Values from experiment

Q: What volume of the unit cell has been measured for Sr3Ir4Sn13 (cubic I phase (high temperature), Pm-3n, Z = 2, X-ray diffraction)?
A: 940.3 Å³.

Task: give the experimental result for KPaO3 (Pm-3m, 5 atoms per cell).
Answer: volume of the unit cell 81.8 Å³

Task: give the experimental result for Ca5Ge3H (I4/mcm, Z = 4).
Answer: volume of the unit cell 874.1 Å³

Q: What volume of the unit cell has been measured for C18H14N4O6Zn (P-1, Z = 1, 296 K, diffraction)?
A: 422.4 Å³.